{"compound": "SrFeRuO6", "space_group": "No. 149", "system": "T/K = 600", "method": "r2SCAN+U", "median speed (heat carriers along the best direction) [km/s]": 2.3, "median lifetime (heat carriers along the best direction) [ps]": 3.6}
{"compound": "Li5NBr2", "space_group": "No. 71", "system": "holes", "method": "HSE06 + spin-orbit coupling", "remark": "The holes are so heavy that they may hop rather than move in bands, which the calculation assumes", "Seebeck coefficient at 300 K (doping 1e+18 per cm³) [μV/K]": 815, "Seebeck coefficient at 300 K (doping 1e+19 per cm³) [μV/K]": 617, "Seebeck coefficient at 300 K (doping 1e+20 per cm³) [μV/K]": 418, "Seebeck coefficient at 300 K (doping 1e+21 per cm³) [μV/K]": 219}
{"compound": "Zr6Ir5Pd", "space_group": "No. 10", "method": "DFT (r2SCAN)", "field gradient Vzz (Pd) [×10²¹ V/m²]": -6.98, "field gradient's asymmetry (Pd)": 0.05, "quadrupole coupling size (Pd) [MHz]": 111, "highest NQR line (Pd) [MHz]": 33.4}
{"compound": "InGaN2", "space_group": "No. 115", "system": "under biaxial strain of -2% in the (100) plane", "method": "optB88-vdW", "calculated band gap [eV]": 0.45, "lab value": "In0.5Ga0.5N (alloy, wurtzite, P63mc): band gap = 1.75 eV (film, 295 K, optical absorption)"}